Simulation summary

When gamma-Cu3Sn is calculated with r2SCAN, the magnetic moment is 0.00 μB per atom.
When Cu2FeGeS4 in I-42m, #121 is calculated with r2SCAN, the magnetic moment is 0.00 μB per atom.
When FeSnSe2 in Pmmn, #59 is calculated with r2SCAN, the magnetic moment is 0.00 μB per atom.
When InAl3Sb4 in R3m, #160 is calculated with PET-OMAD-S (machine-learned potential), the C44 is 22.46 GPa, the Poisson's ratio νH in the Hill approximation is 0.271, the hardness (Vickers, empirical estimate) is 3.969 GPa, the polycrystalline longitudinal elastic wave velocity vl is 4.238 km s⁻¹, the transverse wave speed cT in a polycrystalline solid is 2.374 km s⁻¹ and the Debye temperature derived from elastic moduli is 252.1 K.
We ran r2SCAN on α-Al4SiC4 and found that its bulk modulus K is 180 GPa. When it is measured, the bulk modulus is 182 GPa (powder, 295 K, energy-dispersive synchrotron X-ray diffraction to 6 GPa).
When ScOI in Pmmn is calculated with r2SCAN, averaged at 300 K, the average hole effective mass is 0.91 mₑ.
When Tm6MnBi2 in P-62m, #189 is calculated with r2SCAN, the ρ is 10.06 g/cm^3, the energy relative to the most stable decomposition products is -53 meV/atom and the density of states at the Fermi energy is 0.41 per eV per atom.
We ran r2SCAN+rVV10 on LiCu5Be(BF4)F12 in P-1 and found that its bulk modulus K is 62 GPa.
We ran vdW-DF2 on Cu2SO4 in Fddd, #70 and found that its computed band gap is 1.14 eV.
We ran r2SCAN+rVV10 on Dy2MgO2Cl4 in P-4m2 and found that its volume per atom is 20.1 Å^3/atom.
We ran r2SCAN+rVV10 on Cs2PdPt2S4 in Cmcm, #63 and found that its ρ is 6.30 g/cm^3, its energy relative to the most stable decomposition products is -5 meV/atom and its E_coh is 4.28 eV per atom.
When CsNiF4 in I41/a, #88 is calculated with r2SCAN+U, the magnetic moment is 0.50 μB per atom.